First-principles data

Compound; Method; Average volume per atom [Å3/atom]; measured
vacancy-ordered double perovskite Cs2TeBr6; r2SCAN+rVV10; 35.6; volume 35.71 Å³/atom (diffraction)